Simulation summary

rhombohedral As2CsPa (space group #166); r2SCAN+rVV10; principal component of the electric field gradient at the arsenic site: 4.37 ×10²¹ V/m²; asymmetry parameter η of the As EFG tensor: 0.00; magnitude of the As quadrupole coupling constant: 32.9 MHz; highest nuclear quadrupole resonance frequency of arsenic: 16.4 MHz
monoclinic C6H5O3PSn (space group #9), p-type transport; r2SCAN+SOC (remark: The holes are so heavy that they may hop rather than move in bands, which the calculation assumes); Seebeck coefficient S at T = 300 K and doping concentration 1e+18 cm⁻³: 726 μV/K; Seebeck coefficient S at T = 300 K and doping concentration 1e+19 cm⁻³: 528 μV/K; Seebeck coefficient S at T = 300 K and doping concentration 1e+20 cm⁻³: 329 μV/K; Seebeck coefficient S at T = 300 K and doping concentration 1e+21 cm⁻³: 134 μV/K
monoclinic AuInS (space group #14), interstitial H atom (H(i)); r2SCAN with HSE06 band edges (remark: further charges may be stable); zero-phonon line energy E_ZPL for capture of a hole by the defect with charge -1: 1.21 eV; lattice relaxation energy for hole capture by the -1 charge state: 0.19 eV; ⟨ħω⟩ (h⁺ capture, initial q = -1): 30 meV; classical activation barrier to radiationless hole capture at a centre of charge -1: 1.34 eV; free-to-bound emission peak (radiative hole capture, initial q = -1): 1.02 eV; PL band width W(300 K) for hole capture by the -1 state: 0.25 eV
BaFe(SeO4)2 (space group P-1); r2SCAN+U; site-projected magnetic moment of Fe: 3.51 Bohr magnetons
trigonal AgBr6MnNa (space group #149); r2SCAN+U+rVV10; energy above the convex hull: 80 meV per atom; calculated density: 4.37 g/cm^3
1,4-dichlorobenzene (C6H4Cl2) (space group #14); r2SCAN+rVV10; energy above the convex hull: 184 meV per atom; energy of cohesion: 4.93 eV/atom; calculated density: 1.67 g/cm^3
tetragonal Au3LaZn4 (space group #123); r2SCAN; color coordinate L*: 85; a*: 3; CIELAB b*: 4; chroma C*: 5
monoclinic InO6V2 (space group #5); r2SCAN+U shifted to the HSE06 gap; calculated offset of the absorption onset above the band gap: 0.02 eV; direct absorption onset at α = 10 μm⁻¹: 2.24 eV; coefficient of direct absorption for 589 nm light: 4.6 per μm; ideal solar cell efficiency η (thickness L = 0.5 μm, direct absorption): 22.1 %
hexagonal GeLiZn (space group #187); r2SCAN; volume per atom: 16 A^3/atom; vs experiment: volume = 16.49 Å³/atom (diffraction)
orthorhombic CdSeTe4Zn4 (space group #44), Se vacancy defect (Vac(Se)); r2SCAN+rVV10 with HSE06 band edges; ZPL position for electron capture by a center of charge +2: 1.12 eV; Franck–Condon shift for electron capture at charge +2: 0.93 eV; average phonon energy for electron capture in charge state +2: 7 meV; lower-bound Huang-Rhys factor for capture of an electron by the defect with charge +2: 134.8; classical energy barrier to non-radiative electron capture by the defect in charge state +2: 0.01 eV
cubic Au4SbSn (space group #216); r2SCAN; volume per atom: 21 A^3/atom
orthorhombic Ag2F5In (space group #71); PBEsol; conduction-band effective mass: 0.46 m_0